Simulation summary

r²SCAN+rVV10 gives Sr2OTe (P4/nmm) (at T = 300 K) a cubic forces at classical thermal displacements percent of harmonic of 18, a four phonon percent of heat carrying phonons scattering of 14 and a tunnelling percent of conductivity of 3.
r²SCAN with the coupling to phonons gives La6Rh2Ag (P-31m) a Sommerfeld coefficient γ in r2SCAN, with any correction for spin-orbit coupling of 42.98 mJ/(mol K²).
r²SCAN + SOC predicts that MgCdTeSe (R3m) has a undoped conductivity over relaxation time (900 K) of 0.0013 ×10¹⁸ per Ω m s.
r²SCAN predicts that Zr3GeO8 (I-42m) has a density of 5.97 g/cm³ and a cohesive energy of 6.91 eV/atom.
r²SCAN gives V3GeC (Cmcm) a resistivity at 300 K (a) of 86 μΩ cm, a resistivity at 300 K (b) of 69 μΩ cm and a resistivity at 300 K (c) of 31 μΩ cm.
r²SCAN+rVV10 gives KCa2PuBr8 (P2/m) a net moment of 0.42 μB per atom.
In the lab, La2MgTiO6 (P21/c) shows a static permittivity of 27 (polycrystal, microwave parallel-plate resonator). r²SCAN gives La2MgTiO6 (P21/c) a mean electronic permittivity of 4.80, a mean static permittivity of 31.0, a mean polar phonon of 71 meV and a mean phonon of 41 meV.
r²SCAN with HSE06 band edges predicts that H_i in Sr2SnO4 (Cmce) has a transition level above valence band (+1/-1) of 3.66 eV and a transition level below conduction band (+1/-1) of 0.95 eV.
GGA-PBEsol predicts that In3PAs2 (Imm2) (remark: without LO-TO splitting) has a top optical phonon of 307 cm⁻¹.
HSEsol gives Sr2Ti3O8 (Cmm2) an energy of formation of -3.33 eV per atom.
r²SCAN predicts that Co3Ni4Al4Si14 (R-3m) has a bulk modulus of 145 GPa.
DD-RSH-CAM gives V_O in double perovskite Ba2InNbO6 a transition level above valence band (-1/-2) of 5.38 eV and a transition level below conduction band (-1/-2) of 0.89 eV.
r²SCAN predicts that Cs3TaSe4 (I-42m) has a mean electron mass of 0.94 electron masses.
r²SCAN predicts that the 99Ru nuclear gamma resonance (NGR) spectrum of Sr3HfRuO7 (I4mm) has an isomer shift against Ru metal (Ru) of -0.35 mm/s, a quadrupole coupling (Ru) of -0.63 mm/s, a field gradient Vzz (Ru) of -8.08 ×10²¹ V/m² and a field gradient's asymmetry (Ru) of 0.00.
HSE predicts that Na2CuCrF7 (Pnma) has a sizes of the largest moments within atomic spheres (Cr) of 2.42 μB and a sizes of the largest moments within atomic spheres (Cu) of 0.83 μB.
r²SCAN+D3(BJ) predicts that LaHgHfBi3 (P2_1/m) has a volume of 28.8 Å³ per atom.
r²SCAN gives TiCoNi2Ge2 (P4mm) (remark: doubtful) an elastic constant C11 of 146.0 GPa, an elastic constant C12 of 183.6 GPa, an elastic constant C13 of 113.4 GPa, an elastic constant C33 of 285.5 GPa and an elastic constant C44 of 34.63 GPa.
r²SCAN+rVV10 gives RbKCa2Sb2 (P4mm) a rms displacement at 298 K (Sb, c) of 0.131 Å and a rms displacement at 298 K (Sb, perpendicular to c) of 0.123 Å.
HSE06 + SOC gives electrons in K2MgB4N4H20 (I41/a) a Seebeck coefficient at 300 K (doping 1e+18 per cm³) of -500 μV/K, a Seebeck coefficient at 300 K (doping 1e+19 per cm³) of -304 μV/K, a Seebeck coefficient at 300 K (doping 1e+20 per cm³) of -128 μV/K and a Seebeck coefficient at 300 K (doping 1e+21 per cm³) of -27 μV/K.
r²SCAN+rVV10 gives AgSeCl5 (C2/c) an energy above hull of 66 meV/atom, a cohesive energy of 2.28 eV/atom and a density of 3.27 g/cm³.
HSE gives In6WO12 (R-3) ((11-20) plane strained biaxially by +0.75%) a calculated smallest direct gap of 3.720 eV, an energy relative to the unstrained cell of 0.993 meV/atom and a mean in-plane stress, positive in tension of 1.981 GPa.
r²SCAN gives ScMo (P4/nmm) an electron phonon coupling lambda of 0.26, a three lowest branches share of lambda of 33 %, a superconducting temperature of 0.00 K, a superconducting temperature anisotropic of 0.00 K, a Sommerfeld coefficient with phonon enhancement of 3.9 mJ/(K² mol of formula units) and a states of both spins at Fermi level of 0.65 per eV per atom.
r²SCAN+rVV10 gives AgTeSe3 (C2/m) a mean Bader charge (Ag) of 0.34 e, a mean Bader charge (Te) of 0.59 e and a mean Bader charge (Se) of -0.31 e.
r²SCAN predicts that Ti3Zn2 (I4/mmm) (remark: metallic, and in good metals electrons carry most of the heat) has a bulk over shear modulus of 3.05, a longitudinal sound speed of 5.26 km/s, a transverse sound speed of 2.51 km/s, a mean sound speed of 2.82 km/s, a Debye temperature of 335 K and a minimum lattice thermal conductivity of 0.91 W/(m K).